Computed values

compound & space group & case & theory & electronic heat capacity coefficient γ [mJ/(mol K²)] & expt. \\
\hline
hexagonal intermetallic Zr$_2$FeZn$_3$ & P6$_3$/mmc & - & PBEsol+DMFT & 24.762 & - \\
Mn3Si & Pmmn & - & PBEsol+DMFT & 32.176 & Mn3Si (Fm-3m): Sommerfeld coefficient 68.8 mJ/(mol K²) (roughly, at low temperatures, from the heat capacity, on a polycrystal) \\
tetragonal intermetallic Mg$_2$ZrTi & P4mm & - & PBEsol+DMFT & 7.016 & - \\
orthorhombic intermetallic TaVSn & Imma & - & PBEsol+DMFT & 7.020 & - \\
VW3 & Fm-3m & (110) surface, 4.4 Å film & PBEsol+DMFT & 9.236 & - \\
tetragonal tantalum ruthenium antimonide (TaRu$_2$Sb) & P4/mmm & at the lattice parameters of HfRu$_2$Sb & PBEsol+DMFT & 12.068 & - \\
orthorhombic niobium boride (Nb$_3$B$_4$) & Immm & - & PBEsol+DMFT & 5.201 & - \\
Co3PdNi & R3m & (11-20) surface, 5.1 Å film & PBEsol+DMFT & 116.30 & - \\
hexagonal intermetallic NbCu$_3$ & P6$_3$/mmc & - & PBEsol+DMFT & 12.476 & - \\
orthorhombic Pd$_2$Ni$_3$GeSi$_3$ (010) surface & Amm2 & 10.7 Å thick & PBEsol+DMFT & 10.872 & - \\
tetragonal lanthanum nickel oxide (LaNiO$_2$) & P4/mmm & +0.8% axial strain in the [001] direction & PBEsol+DMFT & 27.956 & - \\
rhombohedral titanium iron sulfide (Ti$_3$FeS$_6$) & R-3 & - & PBEsol+DMFT & 16.40 & Fe0.3333TiS2 (alloy): Sommerfeld coefficient 30 mJ/(mol K²) \\
hexagonal titanium germanide (TiGe$_2$) & P6$_2$22 & - & PBEsol+DMFT & 3.645 & - \\
trigonal intermetallic VWZn & P3m1 & (11-20)-plane biaxial strain: -2% & PBEsol+DMFT & 5.469 & - \\
monoclinic intermetallic Ni$_2$CuAl$_4$ & C2/m & - & PBEsol+DMFT & 6.006 & - \\
orthorhombic intermetallic NbW & Cmmm & - & PBEsol+DMFT & 2.864 & - \\
tetragonal intermetallic Ta$_3$TiCr$_2$Pt$_2$ & I4mm & - & PBEsol+DMFT & 15.088 & - \\
rhombohedral intermetallic Co$_4$NiCu$_3$ & R-3m & (10-10)-plane biaxial strain: +0.5% & PBEsol+DMFT & 133.44 & - \\
Ni3In2Bi & P6/mmm & - & PBEsol+DMFT & 10.452 & - \\
CoPdNi4 & P4mm & - & PBEsol+DMFT & 151.08 & - \\
tetragonal intermetallic ZrRu$_8$ & I4/mmm & - & PBEsol+DMFT & 26.226 & - \\
rhombohedral intermetallic BaPd$_2$Ga & R-3m & (0001)-plane biaxial strain: -1% & PBEsol+DMFT & 4.624 & - \\
cubic intermetallic TaTcIrAl (110) surface & F-43m & 6.5 Å thick & PBEsol+DMFT & 10.080 & - \\
TaTiMoAl8Ni & P3m1 & - & PBEsol+DMFT & 10.03 & - \\
tetragonal titanium zirconium germanide (TiZrGe) & P4/nmm & - & PBEsol+DMFT & 5.889 & - \\
IrCo & R-3m & (0001) surface, 8.3 Å film & PBEsol+DMFT & 18.922 & - \\
trigonal V$_2$TeSe$_6$ & P-31m & at the lattice parameters of Sn$_2$TeSe$_6$ & PBEsol+DMFT & 146.16 & - \\
monoclinic intermetallic Y$_2$Co$_2$In & C2/c & - & PBEsol+DMFT & 18.010 & - \\
tetragonal nickel platinum silicide (NiPtSi) & P4/nmm & - & PBEsol+DMFT & 0.777 & - \\
Ba3TaTi2O9 & P-3m1 & - & PBEsol+DMFT & 13.95 & - \\
Rh4Co5 & I4/mmm & - & PBEsol+DMFT & 98.10 & - \\
cubic intermetallic TiTaMo$_4$ & F-43m & - & PBEsol+DMFT & 10.350 & - \\